Computed values

BaMgTe2 (space group I-42d, #122) by HSE06+D3 -> computed lowest direct bandgap 2.08 eV, bandgap calculated with spin–orbit coupling (SOC) 1.99 eV, calculated density 5.05 g/cm3, E_compound − E_competing phases 128 meV/atom
Ba2BN2F (space group Pnma, #62), substitutional Be impurity at the B site by r2SCAN with HSE06 band edges -> number of unpaired electrons in the 0 charge state 1, number of unpaired electrons in the -1 charge state 0.00
(010)-oriented Ru2PtGa3 surface (space group Cmmm, #65), film thickness 12.7 Å by EV93 -> WF 4.12 eV
ScRhGaAl4 (space group P4/mmm, #123) by r²SCAN -> mean atoms-in-molecules (AIM) basin volume for Sc 11.4 Å^3, mean atoms-in-molecules (AIM) basin volume for Rh 36.8 Å^3, mean atoms-in-molecules (AIM) basin volume for Ga 23.8 Å^3, mean atoms-in-molecules (AIM) basin volume for Al 11.3 Å^3
BaSnS2 (space group Pmc2_1, #26) by r2SCAN+rVV10 -> electron effective mass along the b axis 0.26 m_0, electron effective mass along the a axis 0.33 m_0, c-axis electron effective mass 0.53 m_0
LiW2O6 (space group P4_2/mnm, #136) by r²SCAN -> computed E_gap 0.00 eV
Ba2Bi2S5 (space group C2/m) by r2SCAN shifted to the HSE06 gap + spin-orbit coupling -> computed absorption onset relative to the band gap 0.04 eV, absorption threshold for vertical transitions at α = 10 μm⁻¹ 1.69 eV, absorption coefficient at 589 nm from direct transitions 21 per μm, ideal solar cell efficiency for a 0.5 μm thick absorber with direct absorption only 31.7 %
LaPt4Ga2Al (space group R-3m) by r²SCAN -> Re ε_r at 633 nm wavelength -10, imaginary permittivity ε″ at 633 nm 19
ordered In0.5Al0.5F3 (space group P-31c, #163) by r²SCAN -> elastic stiffness constant C11 77.9 GPa, elastic stiffness constant C12 14.0 GPa, elastic stiffness constant C13 33.2 GPa, elastic stiffness constant C33 129 GPa, elastic stiffness constant C44 63.2 GPa, elastic stiffness constant C15 -15.3 GPa
Magnéli phase V6O11 by r2SCAN+U+rVV10 -> formation enthalpy -2.50 eV/atom [experimental value: formation enthalpy -2.499 eV/atom (powder, 298.15 K, combustion calorimetry)]
Y2V2O7 (space group Fd-3m, #227) by r2SCAN+U -> avg. Bader charge (Y) 2.26 e, avg. Bader charge (V) 2.26 e, avg. Bader charge (O) -1.29 e
BaAgIn4 (space group Cmcm, #63) by r²SCAN -> DOS at the Fermi level 0.32 per eV per atom
Ca3Te2Se (space group Immm), at 300 K by r2SCAN+rVV10 -> lattice thermal conductivity along the a axis 6.5 W m-1 K-1, lattice thermal conductivity κ_l in the b direction 8.2 W m-1 K-1, lattice part of the thermal conductivity along c 6.3 W m-1 K-1
Hf6CoBi2 (space group P-62m, #189) by r²SCAN -> ε_2 at 3 eV excluding the intraband (Drude) term 14, ε_2 at 5 eV excluding the intraband (Drude) term 12
Er3Pd2CuIn3 (space group P-62m) by r²SCAN -> average volume per atom 20.8 Å³/atom
single-layer WSe2 supported on NbS2 by r2SCAN+rVV10 -> unrelaxed separation energy per unit area 0.379 J m⁻², height of the monolayer above the substrate surface 3.175 Å, contact work function 6.292 eV, sheet-induced vacuum level shift -0.891 eV